Calculated properties

r²SCAN predicts that PdPtSi (P-62m, No. 189) has an average volume per atom of 14.4 Å3/atom.

r²SCAN gives Hf4GaSnN2 (P-6m2, No. 187) an average volume per atom of 16.0 Å3/atom.

r2SCAN+rVV10 predicts that ScInSn2Cl8 (P-1, No. 2) has an average volume per atom of 26.9 Å3/atom.

GGA-PBEsol gives CsK2Tl3I6 (Cm, No. 8) an average volume per atom of 44.1 Å3/atom.

r²SCAN gives LuGa3 (P63/mmc) an average volume per atom of 18.3 Å3/atom. Experimentally, LuGa3 (Pm-3m) has a volume of 18.11 Å³/atom (diffraction).

r2SCAN+U gives Ni2FeNbO6 (R3) an average volume per atom of 10.5 Å3/atom.

HISS predicts that Zn2Al (Fm-3m, No. 225) has an average volume per atom of 18.2 Å3/atom.

r²SCAN predicts that Pt2CuGe (Cmcm, No. 63) has an average volume per atom of 15.2 Å3/atom.